First-principles data

GGA-PBE gives Sr2PbO3 (space group Immm, orthorhombic) an average DOS within approximately ±0.2 eV of the Fermi level of 0.141 states/eV per atom.
DFT-LDA gives ordered W0.5Mo0.5GeSi (space group P4mm, tetragonal) a volume of 13.8 Å3/atom.
GGA-PBEsol predicts that D023-ZrGa3 (space group I4/mmm) has a phonon-limited resistivity along the most conductive direction at 300 K of 9.71 micro-ohm cm, a resistivity anisotropy ρ_max/ρ_min of 2.48, a resistivity due to phonon scattering at 77 K, calculated with Ziman's formula of 1.87 micro-ohm cm, a temperature coefficient of the phonon-limited resistivity at 300 K of 0.362 % per K, an electron mean free time in the Drude model at 300 K of 17.0 fs and a DFT-PBEsol intraband plasma frequency of 4.87 eV.
HSE predicts that CsKTe (space group Pbca, orthorhombic) has a calculated smallest valence-to-conduction band separation at the same k-point of 2.81 eV and a calculated energy gap including spin-orbit interaction of 2.62 eV.
HSE predicts that Cs2MgBeCl6 (space group Fm-3m, cubic) has an E_f of -1.76 eV/atom.
r²SCAN predicts that h-BN-type ZnO (space group P63/mmc, hexagonal) has a mass density of 5.97 g cm⁻³, an energy above the convex hull of competing phases of 59 meV per atom and an energy of cohesion of 3.73 eV/atom. Measurements on ZnO (P63mc) find a cohesive energy of 728.18 kJ/mol (standard enthalpy of atomisation at 298 K). Measurements on ZnO (zincite, P63mc) find a density of 5.6 g/cm³ (synthetic).
r2SCAN+rVV10 predicts that ReO3-type MoO3 (space group Pm-3m, cubic) (no spin) has a volume of 13.6 Å3/atom. In experiments on MoO3 (Pnma), the volume is 12.69 Å³/atom (diffraction).
GGA-PBE predicts that Ru2CuNi (space group P3m1, trigonal) has an average DOS within approximately ±0.2 eV of the Fermi level of 1.124 states/eV per atom and an average band velocity magnitude at E_F of 3.077 10⁵ m/s.
r²SCAN gives K2NaLu3O6 (space group C2/m, monoclinic) a net magnetization of 0.00 μB/atom.
r²SCAN gives CdZn25OS25 (space group R3, rhombohedral) a net magnetization of 0.00 μB/atom.
r²SCAN gives Ru2AlGe (space group Fm-3m, cubic) a volume of 13.3 Å3/atom.
HSE gives Na2BeSiO4 (space group I-4, tetragonal) an E_f of -2.54 eV/atom.
PBE+D3(BJ) gives a neutral Al self-interstitial in Al4SiO8 (space group C2/m, monoclinic) (26-atom cell, from the pure elements) (remark: doubtful: it includes the strain energy of another functional's geometry) a defect formation enthalpy ΔH_f of 2.93 eV.
r²SCAN gives BaAl2O4 (space group I-4, tetragonal) a mass density of 3.80 g cm⁻³, an energy above the convex hull of competing phases of 55 meV per atom and an energy of cohesion of 6.21 eV/atom. Experiment gives BaAl2O4 (P63) a density of 3.99 g/cm³.
GGA-PBEsol gives TiBr2 (space group Fm-3m, cubic) a lowest q = 0 optical phonon frequency ν_opt (minus sign if imaginary) of 153.8 cm⁻¹.
r²SCAN gives Na2Ti4O9 (space group C2/m, monoclinic) an E_f of -3.07 eV/atom.